Calculated properties

When ordered Hf0.5Ti1.5Ga [Pmc21] is calculated with DFT (r2SCAN), the first-neighbor distance r(Ti–Ga) is 2.59 Å and the first-neighbor distance r(Hf–Ga) is 2.79 Å.
When La3SbO4Cl4 [Pmm2] is calculated with DFT (r2SCAN), the root-mean-square displacement of La along one axis at 298 K is 0.080 Å, the root-mean-square displacement of Sb along one axis at 298 K is 0.091 Å, the root-mean-square displacement of O along one axis at 298 K is 0.088 Å and the root-mean-square displacement of Cl along one axis at 298 K is 0.106 Å.
We ran r2SCAN+rVV10 on potassium tin arsenide (K5SnAs3) [P21/c] and found that its density is 3.14 g/cc, its energy relative to the most stable decomposition products is -16 meV per atom and its crystal binding energy relative to isolated atoms is 2.51 eV per atom.
We ran hybrid DFT (HSE06) on potassium tetratitanate [C2/m] (at 8 GPa) and found that its a-axis lattice constant is 17.40 Å, its cell parameter along the b axis is 3.731 Å, its unit-cell parameter c is 11.76 Å, its density is 3.755 g/cc, its average nearest-neighbor distance is 1.912 Å and its shortest Ti–X distance (X in the first shell) is 1.689 Å. Measurements on K2Ti4O9 (C2/m) find a = 18.25, b = 3.79, c = 12.01 Å (on the paper's own axes).